HSE06+D3(BJ) predicts that SnPtS$_2$Se$_2$ (C2/m) (-0.8% uniaxial strain along [001]) has a calculated minimum direct band gap of 1.758 eV, an energy relative to the unstrained structure of 0.627 meV atom⁻¹ and a uniaxial stress (+ tensile, − compressive) of -1.137 GPa. mTASK gives In$_5$AlSb$_6$ (P3m1) a calculated minimum direct band gap of 0.590 eV. PBE0-1/3 predicts that Ga3Se2S (P3m1) (at 2 GPa) has a calculated minimum direct band gap of 3.111 eV. r²SCAN gives ordered AlAs$_{0.75}$Sb$_{0.25}$ (Amm2) a calculated minimum direct band gap of 1.179 eV. HSE gives ordered Ga$_{0.625}$Al$_{0.375}$Sb (Amm2) a calculated minimum direct band gap of 1.187 eV. HSE predicts that CsAgTe (P63/mmc) has a calculated minimum direct band gap of 1.364 eV. WC gives SnSiS$_2$Se$_2$ (C2) a calculated minimum direct band gap of 1.813 eV. In experiments on unstrained LuVO4 (I41/amd), the band gap is 3.76 eV (optical absorption). HSE predicts that zircon-type lutetium orthovanadate (+2.4% biaxial strain in the (001) plane, other dimensions held) has a calculated minimum direct band gap of 4.589 eV, an energy relative to the unstrained structure of 12.97 meV atom⁻¹ and a direction-averaged in-plane stress σ$_{ip}$ (positive for tension) of 6.244 GPa. HSE predicts that GaGe$_3$C$_3$N (Pm) has a calculated minimum direct band gap of 3.547 eV. WC gives Al2CO (I-42d) a calculated minimum direct band gap of 2.199 eV. r²SCAN-L gives ordered Cs$_{0.75}$Rb$_{0.25}$Au (Pm-3m) a calculated minimum direct band gap of 1.938 eV. mTASK gives In3Ga2As5 (Imm2) a calculated minimum direct band gap of 0.770 eV.